At the r²SCAN level, orthorhombic GeNi$_{2}$Se$_{4}$ [Pnma] shows a mean electron mass of 2.50 electron masses.
At the a Pourbaix diagram (r²SCAN+U, with tabulated energies of ions and oxides) level, Nb2V4O9 [P-3c1] (pH: 7) shows a driving force to decompose in water at pH 7 and 1.23 V of 0.90 eV per atom and a share of its atoms other than O and H that dissolve or leave as gas at pH 7 and 1.23 V of 67 %.
According to RPA@PBEsol, tetragonal Fe$_{2}$Ni$_{5}$Pd [I4/mmm] (remark: doubtful: it includes the strain energy of another functional's geometry) has an energy of mixing from Ni3Fe and Pd3Fe in the Pm-3m structure of -6.006 meV/atom.
At the PBEsol level, tetragonal manganese aluminum [P4/mmm] (-2.25% [001] uniaxial strain) shows a net moment of 1.13 μB per atom.